First-principles data

Te₃SeO₈ (No. 6) was studied in rev-vdW-DF2, where its photon energy at which the absorption coefficient reaches 10 μm⁻¹ equals 3.397 eV, its 589 nm reflectivity equals 19.20 %, its refractive index at 589 nm equals 2.559, its extinction coefficient κ (λ = 589 nm) equals 0.000, its refractive index at 193 nm equals 1.831 and its extinction coefficient κ (λ = 193 nm) equals 1.713. Within HSE06+SOC, free carriers (electrons) in yttrium copper tin sulfide YCuSnS₃ (No. 11) is found to have a Seebeck coefficient at 900 K and a carrier concentration of 1e+18 cm⁻³ of -679 μV/K, a Seebeck coefficient at 900 K and a carrier concentration of 1e+19 cm⁻³ of -481 μV/K, a Seebeck coefficient at 900 K and a carrier concentration of 1e+20 cm⁻³ of -287 μV/K and a Seebeck coefficient at 900 K and a carrier concentration of 1e+21 cm⁻³ of -114 μV/K. Within HSE06+D3, CH2ClI (Pna21) is found to have a volume of 21 Å³/atom. Experiment gives CH2ClI (Pna21) a volume of 20.71 Å³/atom (180 K, diffraction). Nb4Fe3 (P6/mmm) was studied in DFT-r2SCAN, where its anisotropy field μ0H_A (self-consistent r2SCAN) equals -6.6 T, its dimensionless magnetic hardness calculated self-consistently with r²SCAN equals 0.00, its upper bound on (BH)_max from self-consistent r2SCAN equals 0 kJ/m³ and its r2SCAN saturation magnetization μ_0M_s equals 0.60 T.